Calculations on tetragonal CaTiO3 with HSE06 yield a lattice parameter a of 5.362 Å, a c of 7.754 Å, a theoretical density of 4.051 g/cc, an average nearest-neighbor distance of 2.039 Å and a mean bond length at the Ti site for 6-fold coordination of 1.941 Å. When it is measured, a = 5.498, c = 7.783 Å (tetragonal I4/mcm, high-temperature phase, above 1498 K transition). When CaTiO3 (perovskite, Pnma) is measured, the density is 4.03 g/cm³ (293 K).

Calculations on trirutile ZnTa2O6 with LDA yield a lattice parameter a of 4.695 Å and a c of 9.083 Å.

With r2SCAN, we obtain for IrAl5 [I4/mcm] a lattice parameter a of 6.418 Å and a c of 9.661 Å.

Calculations on LaOs2 [P63/mmc] with vdW-DF-cx yield a lattice parameter a of 5.325 Å and a c of 9.177 Å. When LaOs2 (P63/mmc) is measured, a = 5.419, c = 9.083 Å (MgZn2 type (C14)).

With r2SCAN, we obtain for MnHg3Se4 [P-42m] a lattice parameter a of 6.099 Å, a c of 6.096 Å, a theoretical density of 7.123 g/cc and an average nearest-neighbor distance of 2.589 Å.

Calculations on EuIn2As2 [P63/mmc] with PBEsol yield a lattice parameter a of 4.210 Å and a c of 17.504 Å. Experiment gives it a = 4.205, c = 17.887 Å (hexagonal).

With r2SCAN, we obtain for P substituting for N (next to 3 Mo and 3 W) in WMo2CrN4 [P-6m2] (1 in 16) a lattice parameter a of 2.839 Å, a c of 11.31 Å, a doped-site bond distance d_avg, averaged over the 6 nearest neighbours of 2.309 Å and a ΔV_atom/V_atom of 3.288 %.

Calculations on SrHOBr [P63mc] with r2SCAN yield a lattice parameter a of 4.193 Å, a c of 10.59 Å, a theoretical density of 3.801 g/cc and an average nearest-neighbor distance of 1.840 Å.

Calculations on GeS2 [I-42d] (uniaxial strain ∥ [110]: +1.2%) with r2SCAN yield a lattice parameter a of 5.699 Å, a c of 8.961 Å, a theoretical density of 3.121 g/cc, an average nearest-neighbor distance of 2.227 Å, a shortest Ge–neighbor distance in the first coordination shell of 2.227 Å and a largest Ge–ligand distance in the first coordination shell of 2.228 Å. Experimentally, unstrained GeS2 (I-42d) has a = 5.48, c = 9.143 Å (diffraction). Experimentally, unstrained GeS2 (phase not stated) has a density of 2.94 g/cm³ (287 K).

Calculations on wurtzite AlAs (uniaxial strain ∥ [0001]: +1.2%) with r2SCAN yield a lattice parameter a of 3.996 Å, a c of 6.666 Å, a theoretical density of 3.671 g/cc, an average nearest-neighbor distance of 2.459 Å, a shortest As–neighbor distance in the first coordination shell of 2.459 Å and a largest As–ligand distance in the first coordination shell of 2.483 Å. Experimentally, unstrained AlAs (F-43m) has a density of 3.79 g/cm³ (298 K).

Calculations on tetragonal Pb3O4 with BLYP yield a lattice parameter a of 9.240 Å and a c of 6.893 Å. When Pb3O4 (P42/mbc) is measured, a = 8.811, c = 6.563 Å (minium, tetragonal, 298 K, neutron powder diffraction).

With r2SCAN, we obtain for a Si atom occupying a Sn lattice site (SiSn) in AuSnSb2 [I-42d] (on 1 of 8 sublattice sites) a lattice parameter a of 6.374 Å, a c of 12.55 Å, a doped-site bond distance d_avg, averaged over the 4 nearest neighbours of 2.629 Å and a ΔV_atom/V_atom of -1.731 %.